Computed values

A chemically disordered alloy of PbxY1−xTe (x = 0.233) (Fm-3m) was studied in r2SCAN+rVV10 (remark: The cell didn't keep the structure that is given, since its atoms moved up to 2.3 Å from their sites, the atoms of one kind of site moved 0.50 Å together and it was strained by 5%, so its values are those of a distorted form), where its V/N equals 31.8 A^3/atom. Within r²SCAN, ZrMnAl2 (Cmcm) is found to have a V/N of 17.0 A^3/atom. SrMgZnF6 (P-31c) was studied in r²SCAN, where its V/N equals 13.9 A^3/atom. Within r2SCAN+rVV10, SnGe3Se2Te2 (R3m) is found to have a V/N of 26.1 A^3/atom. Within BEEF-vdW, FeBi2 (Pnnm) is found to have a V/N of 25.1 A^3/atom. Within r²SCAN, Ag3MgF6 (P2_1/c) is found to have a V/N of 13.3 A^3/atom. Ba3EuNb2O9 (P-3m1) was studied in r²SCAN, where its V/N equals 15.3 A^3/atom. DyCuOSe (P4/nmm) was studied in r²SCAN, where its V/N equals 16.3 A^3/atom. Within r²SCAN, CsBe4P3 (P4/mmm) is found to have a V/N of 17.1 A^3/atom. Hf16Ti16C31S (P4/mmm) (no spin) was studied in r²SCAN, where its V/N equals 11.6 A^3/atom. Within r2SCAN+rVV10, HfSe2I2 (C2/m) is found to have a V/N of 32.3 A^3/atom. Within PBEsol, In3NbO4 (Imm2) is found to have a V/N of 18.5 A^3/atom. Zr3TiC2Pb2 (P3m1) was studied in r²SCAN, where its V/N equals 17.9 A^3/atom. Within r²SCAN, Sr3OS2 (P-3m1) is found to have a V/N of 23.8 A^3/atom. La3AlC (Pm-3m) was studied in r2SCAN+rVV10, where its V/N equals 28.1 A^3/atom. Zn2Ti2SnO8 (C2/m) was studied in r²SCAN, where its V/N equals 11.6 A^3/atom. Within LAK, C15 NdIr2 is found to have a V/N of 19.3 A^3/atom. When it is measured, the volume is 18.33 Å³/atom (diffraction). Within HSE06, NaGeSb (P6_3mc) is found to have a V/N of 28.0 A^3/atom. Sc3Ni2Cd (P4/mmm) was studied in HSE06, where its V/N equals 17.9 A^3/atom. Within r²SCAN, La2B8O15 (P2/c) is found to have a V/N of 8.7 A^3/atom. Sr3CaAg8 (Cm) was studied in LDA, where its V/N equals 22.9 A^3/atom. Ra2GeF8 (C2/m) was studied in r²SCAN, where its V/N equals 16.3 A^3/atom. Zn2TiMoN4 (P6_3mc) was studied in r²SCAN, where its V/N equals 10.5 A^3/atom. Within r²SCAN, BePb3Sn2Te6 (C2/m) is found to have a V/N of 32.1 A^3/atom. Within HISS, Cu5Hg2Ga (Fmmm) is found to have a V/N of 14.5 A^3/atom. A chemically disordered alloy of ZnxMg1−xV2O4 (x = 0.5) (I4_1/a) was studied in r2SCAN+U, where its V/N equals 10.7 A^3/atom. CoNiB2 (Amm2) (at 4 GPa) was studied in r²SCAN, where its V/N equals 7.6 A^3/atom. Li2CrF4 (C2/m) was studied in r2SCAN+U, where its V/N equals 11.2 A^3/atom. Ta3Al3Bi4 (Cm) was studied in r2SCAN+rVV10, where its V/N equals 24.2 A^3/atom. ZrAgGa (Amm2) was studied in HSE03, where its V/N equals 18.4 A^3/atom. Ba3LaV4O12 (Im-3m) was studied in r²SCAN, where its V/N equals 12.1 A^3/atom. Within r²SCAN, CdZn4Se4S (Imm2) is found to have a V/N of 23.2 A^3/atom.